DFT results

HSE06 with independent particles predicts that ZnTe (space group F-43m) has an ion-clamped IPA dielectric constant computed on HSE06 bands of 6.98 and an α_HSE06(248 nm) of 71.06 per μm. In experiments on it, the electronic permittivity is 7.28.